compound  space group  system  theory  remark  result  measured
δ-Al3Pd2  -  -  hybrid DFT (HSE06)  -  calculated E_gap 0.00 eV  -
KNaSO4  P-3m1  -  r²SCAN shifted to the HSE06 gap  -  long-wavelength refractive index 1.54; high-frequency dielectric constant 2.37; 589 nm refractive index 1.55; optical anisotropy Δn in the long-wavelength limit 0.014; optical birefringence at 589 nm 0.015; Abbe number 84  KNaSO4 (P3m1): refractive index 1.49 (powder, at 589 nm, in the basal plane, grain immersion)
rhombohedral Sc2MgO  R3m  -  mBEEF  -  density of states within about 0.2 eV of the Fermi energy 0.683 states/eV per atom; Fermi velocity averaged over the Fermi surface 2.965 10⁵ m/s  -
monoclinic MoIn2NaF8  C2/m  -  hybrid DFT (HSE06)  -  largest sphere-integrated Mo moment magnitude 1.73 μ_B  -
Cr47C48Te  P-62m  no spin  DFT (r2SCAN)  -  formation enthalpy 0.16 eV atom⁻¹  -
cubic GaAl3Ru4Ti4Nb4  P-43m  -  optB88-vdW  doubtful: it includes the strain energy of another functional's geometry  formation enthalpy -0.35 eV atom⁻¹  -
monoclinic In2Na2GeSe6  Cc  -  r²SCAN+rVV10  -  stiffness matrix element C11 39.5 GPa; stiffness matrix element C12 22.7 GPa; stiffness matrix element C13 18.5 GPa; stiffness matrix element C22 25.6 GPa; stiffness matrix element C23 12.6 GPa; stiffness matrix element C33 39.9 GPa  -
GaRhO3  R-3c  statistically disordered mixed crystal  DFT (r2SCAN)  -  formation enthalpy -1.45 eV atom⁻¹  -
rhombohedral Sb2Se3  R-3c  -  r²SCAN with spin–orbit coupling  The undoped crystal's own electrons and holes change the coefficient by 10 μV/K or more up to 10¹⁸ per cm³ at 300 K, up to 10¹⁹ at 600 K and up to 10²⁰ at 900 K, and the second set's often at heavier doping and lower temperature too. Those values, of which some even have their sign reversed, hang on the gap, and on giving electrons and holes the same relaxation time. r2SCAN usually makes a gap too narrow. HSE06 gives these bands a gap of 0.30 eV  undoped conductivity σ along lattice vector a divided by scattering time τ at 300 K 0.58 ×10¹⁸ per Ω m s; undoped conductivity σ along lattice vector a divided by scattering time τ at 600 K 3.6 ×10¹⁸ per Ω m s; undoped conductivity σ along lattice vector a divided by scattering time τ at 900 K 8.0 ×10¹⁸ per Ω m s; relaxation-time-normalized electrical conductivity of the undoped crystal parallel to the c axis at 300 K 0.31 ×10¹⁸ per Ω m s; relaxation-time-normalized electrical conductivity of the undoped crystal parallel to the c axis at 600 K 2.0 ×10¹⁸ per Ω m s; relaxation-time-normalized electrical conductivity of the undoped crystal parallel to the c axis at 900 K 4.7 ×10¹⁸ per Ω m s  -
monoclinic Mn3CoFe2  P2/m  biaxially strained by -1.5% in the (010) plane, cell otherwise fixed  SCAN+rVV10  -  calculated E_gap 0.00 eV  -
glassy La–O (40 at.% La and 60 at.% O)  -  indium substitutional on lanthanum, avg. over sites  hybrid DFT (HSE06)  this method failed its lab check; a learned potential made the glass  donor level (+/0) above E_v 0.60 eV; donor level (+/0) below E_c 4.12 eV; acceptor level (0/-) above E_v 3.54 eV; acceptor level (0/-) below E_c 1.19 eV; double acceptor level (-/2-) above E_v 2.93 eV; double acceptor level (-/2-) below E_c 1.79 eV  -
monoclinic IrSnTe4  C2/m  -  r²SCAN+rVV10  -  intensity reflection coefficient at 450 nm 51 %; intensity reflection coefficient at 550 nm 53 %; intensity reflection coefficient at 633 nm 53 %; intensity reflection coefficient at 650 nm 52 %  -
tetragonal Ga2CuAsSe2  I-4m2  arsenic-on-selenium antisite  r²SCAN with HSE06 band edges  further charges may be stable  acceptor level (0/-) above E_v 0.47 eV; acceptor level (0/-) below E_c 0.42 eV  -
tetragonal CrMo2B2  P4/mbm  (1 0 0) surface, top layer B, then Mo  DFT (r2SCAN)  -  work function Φ 4.42 eV  -
rhombohedral MnCdTl2Cl6  R-3  -  r²SCAN+U+rVV10  -  energy above the convex hull 25 meV atom⁻¹; mass per unit volume 5.09 g/cc; energy of formation including the spin-orbit interaction -1.333 eV atom⁻¹  -
Na3As  P63/mmc  S on As's site, in the growth that favours it most  r²SCAN with HSE06 band edges  further charges may be stable  defect formation energy at the valence band maximum (q = +1) -0.53 eV; defect formation energy at the valence band maximum (q = 0) 0.20 eV  -
Ca2AgBiS4  Fmm2  -  DFT (r2SCAN)  -  energy spacing of the two uppermost valence bands 0.05 eV  -
rhombohedral AlIn2Sc2N5  R3m  R3m configuration, 12% heteroatomic pairs  DFT-PBEsol  -  orientationally averaged effective hole mass (harmonic average) 0.595 m0; configurational energy relative to the ordered R-3m structure containing 0% unlike pairs 5.854 meV atom⁻¹  -
single-layer PtSe2 in contact with Pt(100)  -  -  r²SCAN+rVV10  -  unrelaxed interfacial cleavage energy 1.77 J/m^2; interface distance d 2.20 Å; work function Φ of the contact 5.80 eV; ΔE_vac on adding the sheet -0.710 eV  -
NbPdSi  Pnma  -  DFT (r2SCAN)  -  color coordinate L* 78; a* coordinate in CIELAB color space -2; CIELAB b* (+ yellow, − blue) 2; CIELAB chroma C* 3  -
trigonal SrAs2O6  P-31m  lithium substitutional on strontium, at the allowed chemical potentials that minimize its formation energy  r²SCAN with HSE06 band edges  -  defect formation energy at the valence band maximum (q = 0) 2.08 eV; defect formation energy at the valence band maximum (q = -1) 3.62 eV  -
junction between InAs1−xPx (x = 0.0625) and InxAl1−xAs (x = 0.5) grown on InP(001)  -  -  HSE06 with spin–orbit coupling  -  conduction band step from the first layer to the second layer 0.660 eV; valence band step from the second layer to the first layer 0.381 eV; calculated bandgap of the first layer 0.388 eV; calculated bandgap of the second layer 1.43 eV  -
monoclinic Al3BNP3  Cm  (0 1 0) surface, film thickness 5.2 Å  HSE12  -  calculated lowest direct bandgap 1.141 eV  -
orthorhombic NiLa5Te2  Pbam  (1 0 0) surface, film thickness 4.0 Å  hybrid DFT (HSE06)  doubtful: it includes the strain energy of another functional's geometry  surface energy per unit area 0.64 J/m^2  -